Task: estimate the r2SCAN with HSE06 band edges result for Ni3Si on Si(111), with segregated In (remark: this method failed its lab check).
Answer: electron barrier 0.62 eV and hole barrier 0.50 eV

Q: What does DFT (r2SCAN) give for B2 Co3 Ga2 (space group Cmmm, orthorhombic) (remark: without LO-TO splitting)?
A: The highest zone-center phonon is 881 cm-1.

Task: estimate the DFT (r2SCAN) result for As1 C1 K2 O7 P1 (space group P21/m, monoclinic).
Answer: electron density of states mass 7.0 m_e, effective density of conduction states at 300 K 4.7e+20 per cm³, distance to the next conduction band 0.00 eV, hole mass 1.2 m_e, hole density of states mass 9.7 m_e and effective density of valence states at 300 K 7.6e+20 per cm³

Q: What does r2SCAN+D3(BJ) give for S3 Se3 Sn1 W2 (space group Cm, monoclinic) ((001) plane strained biaxially by +1.6%)?
A: The lowest optical phonon at the zone centre (negative if imaginary) is 47.04 cm⁻¹.

Q: What does r2SCAN+rVV10 give for Bi4 Sc5 Sn1 (space group I4/m, tetragonal)?
A: The states at Fermi level with spin-orbit coupling is 0.24 per eV per atom.

Task: estimate the HISS result for Ga1 Pt2 Si1 Zn4 (space group P-6m2, hexagonal).
Answer: density of states within about 0.2 eV of the Fermi level 0.121 states/eV per atom

Q: What does DFT (r2SCAN) give for Fe1 Nb1 Sb1 (space group F-43m, cubic)?
A: The bulk modulus is 179 GPa.

Task: estimate the hybrid DFT (HSE06) result for La1 Se2 (space group P21/c, monoclinic).
Answer: calculated band gap 0.7 eV
Experimentally, La1 Se2 (P21/c) has a band gap of 1.06 eV (film, optical transmission).

Task: estimate the DFT (r2SCAN) result for Sc2 Si2 Zn1 (space group P4/mbm, tetragonal).
Answer: wavelength (dip in reflectance) 570 nm and reflectance (dip in reflectance) 46 %

Q: What does HSE06+D3(BJ) give for a nanosheet of I3 Pu1 (space group Cmcm, orthorhombic) (2-layer slab)?
A: The largest spin moment on one atom is 4.918 μB.

Q: What does SevenNet-0 (machine-learned potential) give for Er1 F8 Li2 Yb1 (space group I-4, tetragonal) (remark: without LO-TO splitting)?
A: The highest zone-center phonon is 409 cm-1.

Task: estimate the DFT (r2SCAN) result for Lu1 O4 Pa1 (space group C2/m, monoclinic).
Answer: volume 13 Å³/atom

Q: What does r2SCAN+U and HSE06 give for Ba1 Ni1 O5 Sm2 (space group Immm, orthorhombic)?
A: The static dielectric constant is 26.

Task: estimate the r2SCAN+U result for NaBaFeAmO6 (space group F-43m).
Answer: electrons per atom (filled shells, Am 5f) 5.8, band centre from the valence band top (filled shells, Am 5f) -1.81 eV, electrons per atom (filled shells, O 2p) 4.9 and band centre from the valence band top (filled shells, O 2p) -2.41 eV

Q: What does r2SCAN+SOC give for Cd2 Mg1 S3 (space group Imm2, orthorhombic)?
A: The valence split off energy is 0.055 eV, the valence spin splitting is 0.00 meV and the conduction spin splitting is 0.00 meV.

Task: estimate the r2SCAN+rVV10 result for Ag1 Pd2 Te4 (space group P2/m, monoclinic).
Answer: bulk modulus 65 GPa

Q: What does DFT (r2SCAN) give for Co1 Sn3 (space group Cmmm, orthorhombic)?
A: The bulk modulus is 70 GPa.

Q: What does r2SCAN+SOC give for Au3 Nb1 Se2 Te2 (space group Cmm2, orthorhombic) (remark: The undoped crystal's own electrons and holes change the coefficient by 10 μV/K or more up to 10¹⁸ per cm³ at 900 K, and the second set's often at heavier doping and lower temperature too. Those values hang on the gap, and on giving electrons and holes the same relaxation time. r2SCAN usually makes a gap too narrow. HSE06 gives these bands a gap of 1.46 eV)?
A: The undoped conductivity over relaxation time (a, 600 K) is 0.00023 ×10¹⁸ per Ω m s, the undoped conductivity over relaxation time (a, 900 K) is 0.013 ×10¹⁸ per Ω m s, the undoped conductivity over relaxation time (b, 600 K) is 0.00015 ×10¹⁸ per Ω m s, the undoped conductivity over relaxation time (b, 900 K) is 0.0099 ×10¹⁸ per Ω m s, the undoped conductivity over relaxation time (c, 600 K) is 0.00016 ×10¹⁸ per Ω m s and the undoped conductivity over relaxation time (c, 900 K) is 0.0094 ×10¹⁸ per Ω m s.

Q: What does hybrid DFT (HSE06) give for Cl3 Cu2 Hg1 I1 (space group P1, triclinic)?
A: The formation energy is -0.6 eV/atom.

Task: estimate the DFT (r2SCAN) result for Co2 Er5 Te2 (space group Cmcm, orthorhombic).
Answer: nearest neighbours (Co–Co) 2.36 Å, nearest neighbours (Er–Co) 2.78 Å and nearest neighbours (Er–Te) 3.12 Å

Q: What does DFT (r2SCAN) give for YRh2Ga2 (space group I4/mmm)?
A: The shear modulus is 46.3 GPa, the Young's modulus is 124 GPa, the Poisson ratio is 0.34, the density is 8.18 g/cm³, the hydrostatic bulk modulus is 130 GPa and the universal anisotropy index is 0.39.

Q: What does hybrid DFT (HSE06) give for As2 Cs2 Sr1 Yb1 (space group P-4m2, tetragonal)?
A: The calculated band gap is 1.5 eV.

Q: What does PBEsol+DMFT give for Ag1 Co1 Sc1 Zn1 (space group Imm2, orthorhombic)?
A: The largest lasting moment of a d shell in the paramagnet is 0.682 μB, the largest instantaneous moment of a d shell is 1.510 μB and the mass enhancement of the quasiparticles is 1.858.

Task: estimate the hybrid DFT (HSE06) result for Ag1 Cu1 (space group P4/nmm, tetragonal) (remark: doubtful: it includes the strain energy of another functional's geometry).
Answer: formation energy 0.0 eV/atom

Q: What does DFT (r2SCAN) give for Hf2NbCo (space group P4/mmm)?
A: The colour CIELAB (L*) is 80, the colour CIELAB (a*) is 1, the colour CIELAB (b*) is 6 and the colour CIELAB (C*) is 6.

Task: estimate the DFT (r2SCAN) result for ordered Cd0.5Zn0.5SiSb0.5P1.5 (space group P1, triclinic) (8 GPa).
Answer: volume 20 Å³/atom

Q: What does DFT (r2SCAN) give for a dilute Al impurity in L12 Cu3Ag (space group Pm-3m, cubic) (remark: it replaces Ag)?
A: The heat of solution at saturation is -0.21 eV and the change of volume is -3.3 Å³ per solute atom.

Q: What does DFT (r2SCAN) give for Ga1 K1 S2 (space group C2/c, monoclinic)?
A: The volume is 25 Å³/atom.

Q: What does r2SCAN+rVV10 give for ordered CaSe0.8S0.2 (space group Immm, orthorhombic) (for T = 300 K)?
A: The lattice thermal conductivity is 11 W/(m K), the isotopically pure lattice thermal conductivity is 12 W/(m K), the lattice thermal conductivity in 100 nm grains is 6.2 W/(m K), the lattice thermal diffusivity is 7.3 mm²/s, the isochoric heat capacity is 1.56 MJ/(m³ K) and the heat capacity weighted anharmonic linewidth percent of frequency is 0.81.

Task: estimate the r2SCAN+rVV10 result for CeTe2Br2 (space group C2/m).
Answer: field gradient Vzz (Br) 7.56 ×10²¹ V/m², field gradient's asymmetry (Br) 0.93, quadrupole coupling size (Br) 56.5 MHz and highest NQR line (Br) 32.0 MHz

Task: estimate the r2SCAN+U, with HSE06's ε∞ result for infinite-layer CaCuO2.
Answer: highest vibration at Γ, with the longitudinal shift 715 cm⁻¹ and static birefringence 0.06

Task: estimate the DFT (r2SCAN) result for Ca1 Ni2 Si1 (space group P63/mmc, hexagonal).
Answer: phonon energy below which half of the resistivity at 77 K lies 17 meV